MoZrC₂ [R3m, #160] was studied in DFT (PBEsol), where its average volume per atom equals 11.4 A^3/atom.
Al₂Se₃ [P3m1, #156] was studied in r2SCAN+rVV10, where its c_V(298 K) equals 0.389 kJ/(kg K).
ScAl3N4 [Cm] was studied in r2SCAN meta-GGA, where its dω/dP of the highest-frequency phonon equals 4.8 cm-1/GPa, its mode Grüneisen parameter of the highest-frequency phonon equals 1.19, its lowest mode Grüneisen parameter γ_i, excluding modes below 50 cm-1 equals -0.54 and its B_0 equals 186 GPa.
Experimentally, CoO (Fm-3m) has a volume of 9.71 Å³/atom (diffraction). Within DFT (PBEsol), rock-salt CoO [Fm-3m] is found to have an average volume per atom of 8.7 A^3/atom.
Within r2SCAN+rVV10, Bi₂Mn₂Ba [I4/mmm, #139] is found to have an average volume per atom of 29.3 A^3/atom.
Mg5Se2Te3 [I-4m2] was studied in r2SCAN meta-GGA, where its minimum optical phonon frequency ω_min at the Γ point (imaginary modes negative) equals 42.51 cm⁻¹, its mean high-frequency relative permittivity equals 4.738, its orientationally averaged refractive index in the long-wavelength limit equals 2.177 and its signed birefringence (n_ε − n_ω) equals 0.003.
MnS2 [Pa-3] was studied in HSE06 hybrid DFT, where its magnetization M equals 0.33 μB/atom.
Within r2SCAN+U, Ba2NiWO6 [Fm-3m] is found to have a closest W–O contact distance of 1.93 Å, a closest Ni–O contact distance of 2.11 Å and a closest Ba–O contact distance of 2.86 Å.
Within HSE06 hybrid DFT, a slab cut parallel to the (010) plane of GdSi (thickness ≈ 8 Å, Ti substituted for the outermost Gd) is found to have a density of states N(E) averaged over approximately E_F ± 0.2 eV of 0.380 states/eV per atom, a spin polarisation near the Fermi level of -13.30 % and a maximum local spin moment of 7.124 μ_B.
Within r2SCAN+rVV10, Al₂Ca₃As₂Se₂ [R3̄m, #166] is found to have a crystal density of 3.67 g/cm3, a signed distance to the hull of all other phases (positive above) of 31 meV atom⁻¹ and an atomisation energy per atom of 4.33 eV per atom.
CuFeCr4S8 [F-43m] was studied in r2SCAN meta-GGA, where its density-of-states mass of conduction electrons equals 2.7 m_0, its N_C (300 K) equals 1.1e+20 cm^-3, its separation between the lowest conduction band and the next one of the same spin equals 0.00 eV, its separation between the spin-up and spin-down conduction band minima equals 0.66 eV, its effective hole mass equals 0.67 m_0 and its hole density-of-states effective mass equals 1.1 m_0.
Experiment gives Sb (R-3m) a density of 6.68 g/cm³ (alpha (grey), rhombohedral, 298 K) and a cohesive energy of 60.8 kcal/mol (heat of atomization). Within r2SCAN+rVV10, gray antimony (Sb) is found to have a crystal density of 6.59 g/cm3, an atomisation energy per atom of 2.80 eV per atom and an electronic DOS g(E_F) of 0.074 per eV per atom.
HgRuTh [Cmcm, #63] was studied in r2SCAN meta-GGA, where its reflectivity for light of wavelength 450 nm equals 57 %, its reflectivity for light of wavelength 550 nm equals 52 %, its reflectivity for light of wavelength 633 nm equals 55 % and its reflectivity for light of wavelength 650 nm equals 55 %.
GaGeTe [C2/m, #12] (+2.25% strain applied along the [100] axis) was studied in rVV10 (remark: doubtful: it relaxed to a cell whose proportions differ from the given one's by over 8%), where its total energy per atom referenced to zero strain equals 3.187 meV atom⁻¹ and its uniaxial stress (tension positive) equals 1.545 GPa.
Ba₃SiO [Pm3̄m, #221] was studied in DFT (PBEsol), where its E_f equals -1.21 eV per atom.
Within r2SCAN+rVV10, C₆H₆N₆O₃ [P2₁/m, #11] is found to have an electron effective mass of 21.00 m_0.